Formula  Space group  Functional  Result  experimental value
ZrPdAg  I4mm, tetragonal  PBEsol+DMFT  electronic heat capacity coefficient γ 3.351 mJ/(mol K²)  -
NaSr3Mg8  R3m, rhombohedral  r²SCAN  energy above hull 27 meV/atom; cohesive energy 1.74 eV/atom; states at Fermi level 0.64 per eV per atom; unenhanced Sommerfeld coefficient 18.2 mJ/(mol K²); density 2.17 g/cm³  -
Cu5AuZn2  Pbam, orthorhombic  r²SCAN  energy above hull 5 meV/atom; cohesive energy 3.32 eV/atom; states at Fermi level 0.27 per eV per atom; unenhanced Sommerfeld coefficient 5.04 mJ/(mol K²); density 10.51 g/cm³; formation energy with spin-orbit coupling -0.100 eV/atom  -
BaCaCo2Si2  P4mm, tetragonal  PBEsol+DMFT  electronic heat capacity coefficient γ 8.922 mJ/(mol K²)  -
LaAu9Zn3  C2/m, monoclinic  r²SCAN  energy above hull 0.0 meV/atom; cohesive energy 3.39 eV/atom; states at Fermi level 0.33 per eV per atom; unenhanced Sommerfeld coefficient 10.0 mJ/(mol K²); density 14.83 g/cm³; formation energy with spin-orbit coupling -0.379 eV/atom  -
NiIr2Sn4  R-3m, rhombohedral  r²SCAN  energy above hull 49 meV/atom; cohesive energy 4.79 eV/atom; states at Fermi level 0.41 per eV per atom; unenhanced Sommerfeld coefficient 6.79 mJ/(mol K²); density 11.05 g/cm³; formation energy with spin-orbit coupling -0.216 eV/atom  -
Zr7Ni3  P63mc, hexagonal  r²SCAN  energy above hull 12 meV/atom; cohesive energy 5.64 eV/atom; states at Fermi level 1.06 per eV per atom; unenhanced Sommerfeld coefficient 25.1 mJ/(mol K²); density 6.91 g/cm³  -
L12 PdAu3  Pm-3m, cubic  r²SCAN  energy above hull 7 meV/atom; cohesive energy 3.68 eV/atom; states at Fermi level 0.32 per eV per atom; unenhanced Sommerfeld coefficient 3.00 mJ/(mol K²); density 17.21 g/cm³; formation energy with spin-orbit coupling -0.094 eV/atom  PdAu3 (alloy, Fm-3m): formation enthalpy = -32 kJ/mol (298 K, direct reaction calorimetry)
La2TiZnSb2O2  P-4m2  PBEsol+DMFT  electronic heat capacity coefficient γ 15.544 mJ/(mol K²)  -
CoPd2Ni  R3m  PBEsol+DMFT  electronic heat capacity coefficient γ 93.72 mJ/(mol K²)  -
eta-Nb3Fe3N  Fd-3m  r²SCAN  isochoric heat capacity (50 K) 25.2 J/(mol K); isochoric heat capacity (100 K) 81.9 J/(mol K); isochoric heat capacity (200 K) 133.7 J/(mol K); isochoric heat capacity (298 K) 152.6 J/(mol K); isochoric heat capacity (600 K) 168.0 J/(mol K); isochoric heat capacity (1000 K) 172.2 J/(mol K)  -
Sc4In3Ge  Pmm2  r²SCAN  energy above hull 123 meV/atom; cohesive energy 3.93 eV/atom; states at Fermi level 0.82 per eV per atom; unenhanced Sommerfeld coefficient 15.44 mJ/(mol K²); density 5.41 g/cm³  -
NbTa7  P4/mmm, tetragonal  PBEsol+DMFT  electronic heat capacity coefficient γ 25.816 mJ/(mol K²)  -
RhPdAl  I4mm, tetragonal  r²SCAN  energy above hull 84 meV/atom; cohesive energy 5.10 eV/atom; states at Fermi level 0.47 per eV per atom; unenhanced Sommerfeld coefficient 3.33 mJ/(mol K²); density 9.39 g/cm³  -
Cs3V2Cl9  P63/mmc  r2SCAN+U+rVV10  isochoric heat capacity (50 K) 140 J/(mol K); isochoric heat capacity (100 K) 238 J/(mol K); isochoric heat capacity (200 K) 308 J/(mol K); isochoric heat capacity (298 K) 329 J/(mol K); isochoric heat capacity (600 K) 344 J/(mol K); isochoric heat capacity (1000 K) 347 J/(mol K)  -
Ti5SnN  Immm, orthorhombic  r²SCAN  energy above hull 107 meV/atom; cohesive energy 5.21 eV/atom; states at Fermi level 0.51 per eV per atom; unenhanced Sommerfeld coefficient 8.40 mJ/(mol K²); density 5.75 g/cm³; formation energy with spin-orbit coupling -0.714 eV/atom  -
MgB2C2  Cmce, orthorhombic  r²SCAN  vibrational entropy (50 K) 1.0 J/(mol K); vibrational entropy (100 K) 6.5 J/(mol K); vibrational entropy (200 K) 25.0 J/(mol K); vibrational entropy (298 K) 45.5 J/(mol K); vibrational entropy (600 K) 102.5 J/(mol K); vibrational entropy (1000 K) 157.0 J/(mol K)  -
GeBr2F10  P21/c  r2SCAN+rVV10  isochoric heat capacity (50 K) 73 J/(mol K); isochoric heat capacity (100 K) 142 J/(mol K); isochoric heat capacity (200 K) 225 J/(mol K); isochoric heat capacity (298 K) 265 J/(mol K); isochoric heat capacity (600 K) 306 J/(mol K); isochoric heat capacity (1000 K) 317 J/(mol K)  -
Ca3Pt2Si4  C2/m, monoclinic  r²SCAN  energy above hull 10 meV/atom; cohesive energy 4.94 eV/atom; states at Fermi level 0.26 per eV per atom; unenhanced Sommerfeld coefficient 5.58 mJ/(mol K²); density 5.46 g/cm³; formation energy with spin-orbit coupling -0.903 eV/atom  -
Tl2SbF5  Cmcm, orthorhombic  r2SCAN+rVV10  isochoric heat capacity (50 K) 84.8 J/(mol K); isochoric heat capacity (100 K) 128.0 J/(mol K); isochoric heat capacity (200 K) 168.0 J/(mol K); isochoric heat capacity (298 K) 183.2 J/(mol K); isochoric heat capacity (600 K) 195.2 J/(mol K); isochoric heat capacity (1000 K) 197.6 J/(mol K)  -
Al16SiSb15  I-43m, cubic  r2SCAN, quasi-harmonic to first order, at constant pressure, with the electrons' part, if any  heat capacity at constant pressure at 300 K by r2SCAN 733 J/(mol K)  -
Ra3EuTa2O9  P-3m1, trigonal  r²SCAN  energy above hull 0.0 meV/atom; cohesive energy 6.43 eV/atom; states at Fermi level 0.17 per eV per atom; unenhanced Sommerfeld coefficient 6.0 mJ/(mol K²); density 9.40 g/cm³; formation energy with spin-orbit coupling -3.220 eV/atom  -
CaNi5  Imma, orthorhombic  r²SCAN  energy above hull 1 meV/atom; cohesive energy 4.30 eV/atom; states at Fermi level 0.87 per eV per atom; unenhanced Sommerfeld coefficient 12.36 mJ/(mol K²); density 6.90 g/cm³  CaNi5 (P6/mmm): density = 6.5 g/cm³
Y5Au2Si2  Cmce  r²SCAN  energy above hull 34 meV/atom; cohesive energy 4.93 eV/atom; states at Fermi level 0.71 per eV per atom; unenhanced Sommerfeld coefficient 15.12 mJ/(mol K²); density 6.83 g/cm³; formation energy with spin-orbit coupling -0.857 eV/atom  -